B$_{2}$Co$_{2}$N$_{3}$Y$_{3}$ (space group #139) was studied in DFT (r2SCAN), where its mean atomic volume equals 11.9 Å^3/atom.
Br$_{2}$Cl$_{2}$Li$_{2}$V (space group #65) was studied in r²SCAN+U, where its mean atomic volume equals 21.3 Å^3/atom.
Within DFT (r2SCAN), Ti2Mn2Rh2GaAl (space group P-4m2) is found to have a mean atomic volume of 14.3 Å^3/atom.
Within MS1, Ba$_{2}$LaO$_{6}$Ta (space group #148) is found to have a mean atomic volume of 16.2 Å^3/atom.
Al$_{4}$Ta$_{2}$Zr (space group #139) was studied in SevenNet-0 (machine-learned potential), where its mean atomic volume equals 18.1 Å^3/atom.
Au$_{13}$Cu$_{3}$ (space group #38) was studied in DFT (r2SCAN), where its mean atomic volume equals 16.5 Å^3/atom.
Within DFT (r2SCAN), NbSn (space group #198) is found to have a mean atomic volume of 20.2 Å^3/atom.
Within DFT-PBEsol, LiSe$_{2}$V (space group #160) (+1.5% isotropic strain within the (0001) plane) is found to have a mean atomic volume of 16.7 Å^3/atom.
As$_{2}$AuSb (space group #122) was studied in DFT (r2SCAN), where its mean atomic volume equals 27.1 Å^3/atom.
Within DFT (r2SCAN), Co3Ni (space group P63/mmc) is found to have a mean atomic volume of 10.6 Å^3/atom.
Within r²SCAN+D3(BJ)-ATM, SrLaAu4 (space group Cmmm) is found to have a mean atomic volume of 24.7 Å^3/atom.
Within DFT (r2SCAN), Si3N4 (space group P-3m1) is found to have a mean atomic volume of 9.7 Å^3/atom. In the lab, Si3N4 (P63/m) shows a volume of 10.39 Å³/atom (150 K, diffraction).
Within DFT (r2SCAN), Fe$_{2}$O$_{12}$Te$_{3}$ (space group #14) (remark: not the ground state) is found to have a mean atomic volume of 15.2 Å^3/atom.
Within SevenNet-0 (machine-learned potential), Li$_{2}$NbO$_{6}$Sb (space group #148) is found to have a mean atomic volume of 11.0 Å^3/atom.
HfTiZn$_{4}$ (space group #47) was studied in DFT (r2SCAN), where its mean atomic volume equals 15.8 Å^3/atom.
Within DFT (r2SCAN), Nb$_{5}$Zn (space group #123) is found to have a mean atomic volume of 17.3 Å^3/atom.
Within r²SCAN+rVV10, MgSnTe$_{2}$ (space group #166) is found to have a mean atomic volume of 29.2 Å^3/atom.
Within B3LYP, wurtzite ZnS (space group P63mc) is found to have a mean atomic volume of 20.8 Å^3/atom. As measured, it has a volume of 19.81 Å³/atom (diffraction).
pyrite-type O$_{2}$Pb (space group #205) (-0.5% isotropic strain within the (001) plane) was studied in WC, where its mean atomic volume equals 13.4 Å^3/atom. As measured, unstrained O2Pb (P42/mnm) has a volume of 13.87 Å³/atom (diffraction).
Fr2MoCl6 (space group Fm-3m) was studied in r²SCAN+U+rVV10, where its mean atomic volume equals 30.8 Å^3/atom.
Within DFT (LDA), Bi$_{2}$CdSi (space group #122) is found to have a mean atomic volume of 31.9 Å^3/atom.
B2 HfRu (space group Pm-3m) was studied in r²SCAN0, where its mean atomic volume equals 16.8 Å^3/atom. Experimentally, it has a volume of 16.90 Å³/atom (diffraction).
MnNi4 (space group I4/m) was studied in DFT-PBEsol, where its mean atomic volume equals 10.8 Å^3/atom.
Within DFT-PBEsol, Al$_{3}$As$_{5}$In$_{2}$ (space group #119) (under 4 GPa pressure) is found to have a mean atomic volume of 23.5 Å^3/atom.